We ran r2SCAN meta-GGA on GaN in P42/mnm and found that its linear CTE α_avg (300 K) is 3.428 ×10⁻⁶ K⁻¹, its Grüneisen coefficient at a temperature of 300 K is 0.763, its Cp at 300 K is 35.40 J/(mol K) and its standard entropy at 298.15 K is 32.76 J/(mol K). As measured, GaN (P63mc) has a linear thermal expansion coefficient of 5.6 10⁻⁶/K (single crystal, substrate), a heat capacity of 36 J/(mol K) and a standard entropy of 36.5 J/(mol K) (powder, 298 K, heat-capacity calorimetry).
We ran PBEsol+DMFT on Pt5Ni2 in I4/mmm and found that its Sommerfeld coefficient γ is 40.859 mJ/(mol K²).
When La4BiAsS2 in P2/m is calculated with r2SCAN+rVV10, the formation energy relative to the convex hull is 57 meV per atom, the cohesive energy (E_coh) is 5.56 eV per atom, the DOS(EF) is 0.41 per eV per atom, the band value of the electronic specific heat coefficient is 7.76 mJ/(mol K²), the volumetric mass density is 6.48 g/cm³ and the formation energy with SOC is -1.975 eV per atom.
We ran r2SCAN+rVV10 on BiScSe3 in R3m and found that its Cv (T = 50 K) is 50.0 J/(mol K), its Cv (T = 100 K) is 91.0 J/(mol K), its Cv (T = 200 K) is 114.0 J/(mol K), its Cv (T = 298 K) is 119.5 J/(mol K), its Cv (T = 600 K) is 123.5 J/(mol K) and its Cv (T = 1000 K) is 124.5 J/(mol K).